Calculated properties

formula & symmetry & system & functional & remark & result & observed \\
\hline
Zr2TaFe & P4mm & (110) surface, 8.8 Å film & PBEsol+DMFT & - & largest local d moment surviving at long times in the paramagnet 0.565 μB; largest unscreened (instantaneous) d-shell local moment 1.880 μB; quasiparticle mass enhancement 1.336 & - \\
LiCaGaP2 & C2/m & - & r2SCAN & - & average QTAIM charge of Li 0.86 e; average QTAIM charge of Ca 1.46 e; average QTAIM charge of Ga 0.80 e; average QTAIM charge of P -1.56 e & - \\
SrRh2InGe & P4/nmm & - & r2SCAN & - & Sr 4d partial density of states at the Fermi level per eV per Sr atom 0.25; Rh 4d partial density of states at the Fermi level per eV per Rh atom 0.39; In 5s partial density of states at the Fermi level per eV per In atom 0.073; In 5p partial density of states at the Fermi level per eV per In atom 0.41; Ge 4s partial density of states at the Fermi level per eV per Ge atom 0.045; Ge 4p partial density of states at the Fermi level per eV per Ge atom 0.26 & - \\
Sr4Mn3O10 & Cmce & - & HSE06 & - & computed minimum vertical gap between the valence and conduction bands 3.79 eV & - \\
Rh4Ir5 & I4/mmm & - & r2SCAN & - & real part of the dielectric function at 633 nm -31; imaginary dielectric function ε2(633 nm) 40 & - \\
Ba2Sr3O5 & Immm & - & r2SCAN & - & volume 18.8 Å3/atom & - \\
M'-YTaO4 & P2/c & at the r2SCAN geometry & CAM-B3LYP & - & computed minimum vertical gap between the valence and conduction bands 9.37 eV & YTaO4 (C2/c): optical gap = 5.0 eV (single crystal, absorption edge from Tauc plots of polarized transmittance) \\
Sr6Pt(CN2)2N3 & P21212 & - & r2SCAN & - & c-axis hole mass mh,c 7.3 m₀; mh* (∥ b) 9.1 m₀ & - \\
Fm-3m Rb2S(111) on I4/mmm Na2HgO2(001), fit 3 & - & - & r2SCAN+rVV10 with HSE06 band edges & - & barrier height for holes going from the film to the substrate 0.692 eV; barrier height for electrons going from the substrate to the film 0.862 eV & - \\
CsVO3 & Pbcm & - & r2SCAN & - & electron effective mass along c 2.8 m₀; effective mass of electrons along the crystallographic b axis 23 m₀ & - \\
Pb3SI3Br & P21/m & - & r2SCAN and r2SCAN+rVV10 & - & ε(0) 22.4 & - \\
amorphous La2Si2O7 & - & interstitial Pt, mean over sites & r2SCAN & the same calculation in HSE06 failed its lab check; a learned potential made the glass & (+3/+2) level relative to the valence band maximum 0.20 eV; (+2/+1) level relative to the valence band maximum 2.26 eV; (+1/0) level relative to the valence band maximum 1.55 eV; (0/-1) level relative to the valence band maximum 3.93 eV & - \\
Hf6FeGa2 & P-62m & - & r2SCAN + spin-orbit coupling & - & Fe orbital magnetic moment (spin quantization axis along [210]) 0.022 μB & - \\
Ba2Cu2UTe5 & C2/m & - & r2SCAN+rVV10 & - & energy above the ground-state hull 0.0 meV per atom; cohesive energy per atom 4.32 eV per atom; ρ_calc 6.82 g cm⁻³; formation energy with SOC -1.194 eV per atom & - \\
Gd2Ag2SeS3 & Cm & - & r2SCAN & - & Néel temperature 4.1 K; MFA critical temperature Tc 6.6 K; Weiss temperature -3.8 K; total magnon bandwidth W_mag 0.65 meV; highest magnon speed 0.23 km s⁻¹; smallest spin wave velocity 0.10 km s⁻¹ & - \\
Zr2Ti3N5(010) slab & Immm & 6.6 Å slab & HISS & doubtful: it includes the strain energy of another functional's geometry & specific surface energy 1.49 J/m2 & - \\
SrAlSb & Pnma & - & r2SCAN+rVV10 & - & formation energy from the elements -0.74 eV per atom & - \\
YScSe3 & Pnma & - & r2SCAN & - & energy above the ground-state hull 22 meV per atom; cohesive energy per atom 5.21 eV per atom; ρ_calc 5.07 g cm⁻³ & - \\
cubic CuI(100) deposited on Sb2Se3(100) & - & - & r2SCAN+rVV10 with HSE06 band edges & - & barrier height for holes going from the film to the substrate 0.695 eV; barrier height for electrons going from the substrate to the film 1.91 eV & - \\
orthorhombic CaSiN2 & - & point defect N_{i}, growth conditions giving the lowest defect formation energy & r2SCAN with HSE06 band edges & further charges may be stable & formation energy in the -3 charge state with the Fermi level at the valence band maximum 12.44 eV & - \\
CdTlGaSe2Te2 & C2 & on the lattice of CdInGaSe2Te2 & r2SCAN & without LO-TO splitting & highest Γ-point phonon frequency 241 1/cm & - \\
HgGa4P4Te & R3m & (0001) in-plane biaxial strain of -2.4% & r2SCAN & - & volume 21.8 Å3/atom & - \\
zincblende BeO(110) slab & - & 8.1 Å slab & rMGGAC & - & VBM depth below vacuum 7.67 eV & - \\
Cu2HfTe3 & C2/m & point defect Gd_{Cu}, 4i Wyckoff site with reduced coordinates (0.29, 0, 0.58) & HSE06 & 4f levels left out & (+2/+1) level relative to the valence band maximum 0.32 eV; (+2/+1) level's depth below the conduction band minimum 0.23 eV; (+1/0) level relative to the valence band maximum 0.49 eV; (+1/0) level's depth below the conduction band minimum 0.06 eV & - \\